Compound; Space group; System; Method; Remark; Computed optical gap [eV]; experiment
monoclinic GeP; -; cell and ions relaxed in r2SCAN+rVV10; G0W0 and the Wannier-Mott model, for the lowest exciton, which may be dark or indirect; estimated for the indirect exciton, with the direct one at 1.39 eV, and with the binding by the Wannier–Mott model; 1.19; band gap 0.9 eV
cotunnite-type Cl2Sn; Pnma, #62; cell and ions relaxed in r2SCAN+rVV10; G0W0 and the Bethe-Salpeter equation, for the lowest exciton, which may be dark or indirect; estimated for the indirect exciton, with the direct one at 4.49 eV; 4.27; band gap 3.9 eV